Sr4Al6O12Se (I-43m, no. 217) / r2SCAN meta-GGA (remark: signs depend on the cell's orientation) / second-harmonic coefficient (d14) -0.90 pm/V
ScNi2Cu (P4/mmm, no. 123) / r2SCAN meta-GGA / colour CIELAB (L*) 84 / colour CIELAB (a*) -1 / colour CIELAB (b*) 5 / colour CIELAB (C*) 5
Sc2Mn3Co (Cmcm, no. 63) / r2SCAN meta-GGA / Curie Weiss temperature -994 K
LaPdGa2 (Cmcm) / GGA-PBEsol / density of states within about 0.4 eV of the Fermi level 0.670 states/eV per atom
AgGa2Al (R3m) / r2SCAN meta-GGA / width of hyperbolic range 0.00 eV / mean interband ε2 from 800 to 2500 nm 79
ScCoPdGa (F-43m, no. 216) / r2SCAN meta-GGA / interband ε2 (3 eV) 9.5 / interband ε2 (5 eV) 10
CaBi2RuO8 (P2/m), at 300 K / r2SCAN meta-GGA / lattice thermal conductivity 4.1 W/(m K) / isotopically pure lattice thermal conductivity 4.1 W/(m K) / lattice thermal conductivity in 100 nm grains 3.2 W/(m K) / lattice thermal diffusivity 1.6 mm²/s / isochoric heat capacity 2.51 MJ/(m³ K) / heat capacity weighted anharmonic linewidth percent of frequency 4.0
RbCr5S8 (C2/m) / r2SCAN meta-GGA / largest spin moment within a sphere 2.73 μB
BaYAuSe3 (Cmcm, no. 63), CB electrons / HSE06 + SOC / Seebeck coefficient at 900 K (doping 1e+18 per cm³) -640 μV/K / Seebeck coefficient at 900 K (doping 1e+19 per cm³) -442 μV/K / Seebeck coefficient at 900 K (doping 1e+20 per cm³) -250 μV/K / Seebeck coefficient at 900 K (doping 1e+21 per cm³) -89 μV/K
CaP4O11 (Cmce), N on O's site, site 16g at 0.1 0.01 0.27 / HSE06 hybrid DFT / transition level above valence band (0/-1) 2.37 eV / transition level below conduction band (0/-1) 5.03 eV
V2O5 (C2/m, no. 12), V 2p photoelectron line, reference: vanadium, in space group 229 / r2SCAN meta-GGA / binding energy from the valence band top 514.69 eV / binding energy shift 2.59 eV / initial state part of the shift 0.87 eV / screening part of the shift 1.72 eV
LaNi9Si4 (I4/mcm, no. 140) / r2SCAN meta-GGA / plasma frequency 2.95 eV / rms Fermi velocity 2.49 ×10⁵ m/s / resistivity times mean free path 15.1 ×10⁻¹⁶ Ω m² / lowest plasma frequency 2.65 eV / highest plasma frequency 3.48 eV / resistivity times mean free path along best axis 10.8 ×10⁻¹⁶ Ω m²
MnPdGa2 (P4/mmm, no. 123) / PBEsol+DMFT / largest lasting moment of a d shell in the paramagnet 2.341 μB / largest instantaneous moment of a d shell 2.833 μB
Ga2STe2 (C2/m, no. 12), +3.6% shear strain between [001] and [010] / HSE06+D3(BJ) / theoretical smallest direct gap 1.648 eV
Pb2Sn2S3Se (R3m, no. 160) / r2SCAN meta-GGA (remark: without LO-TO splitting) / highest zone-center phonon 234 cm-1
ZrVZn (Imma, no. 74) / r2SCAN meta-GGA / volume 17.1 Å³/atom
CeAg2HgCl8 (P2/m) / r2SCAN+rVV10 shifted to the HSE06 gap / theoretical onset above band gap 0.15 eV / onset of direct absorption at 10 per μm 2.32 eV / direct absorption at 589 nm 0.94 per μm / efficiency of an ideal solar cell 0.5 μm thick by direct absorption 20.1 %
Mg2In3Sn4 (C2/m, no. 12) / r2SCAN meta-GGA / colour CIELAB (L*) 89 / colour CIELAB (a*) 0.00 / colour CIELAB (b*) -1 / colour CIELAB (C*) 1
TlAgHgS2 (C2/m, no. 12) / r2SCAN+rVV10 shifted to the HSE06 gap / refractive index at long wavelengths 2.94 / electronic permittivity 8.62 / refractive index at 589 nm 3.41 / birefringence at long wavelengths 0.448 / birefringence at 589 nm 0.552 / onset of direct absorption at 1 per μm 1.33 eV
YB3O6 (Ibam, no. 72), substitutional N on the O site, site 16k at 0.15 0.4 0.15 / r2SCAN with HSE06 band edges / zero phonon line (electron capture at charge 0) 4.10 eV / relaxation energy (electron capture at charge 0) 1.45 eV / mean phonon energy (electron capture at charge 0) 101 meV / classical barrier to nonradiative capture (electron capture at charge 0) 1.21 eV / emission peak if radiative (electron capture at charge 0) 2.65 eV / emission width at 300 K (electron capture at charge 0) 0.92 eV
pyrochlore Nd2Sn2O7, temperature: 300, grain: 20 / Boltzmann equation in r2SCAN / mean lattice thermal conductivity at 300 K by the Boltzmann equation in r2SCAN 5.77 W/(m K) / lattice thermal conductivity in its worst direction at 300 K by the Boltzmann equation in r2SCAN 5.77 W/(m K) / ratio of the best direction's lattice thermal conductivity to the worst's at 300 K by the Boltzmann equation in r2SCAN 1.00 / mean width of the phonons, as a share of their frequency, at 300 K by the Boltzmann equation in r2SCAN 2.65 % / share of the lattice thermal conductivity that is tunnelling between modes at 300 K by the Boltzmann equation in r2SCAN 7.14 % / mean lattice thermal conductivity in r2SCAN at 300 K in grains of 20 nm 2 W/(m K)
BaMn2O4 (Pbcm, no. 57) / r2SCAN+U / largest atomic moment 3.24 μB / magnetisation 0.00 T / lead of parallel spins over the best other order -56 meV per magnetic atom
Ba2La2ZnW2O12 (R-3) / HSE06 hybrid DFT / theoretical least direct gap 4.75 eV [experiment: band gap = 3.75 eV (powder, diffuse reflectance)]
Ir2Zn3Sn2 (P63/mmc, no. 194) / r2SCAN meta-GGA / states at the Fermi level per eV per atom of its element (Ir 5d) 0.49 / states at the Fermi level per eV per atom of its element (Zn 3d) 0.013 / states at the Fermi level per eV per atom of its element (Sn 5s) 0.075 / states at the Fermi level per eV per atom of its element (Sn 5p) 0.49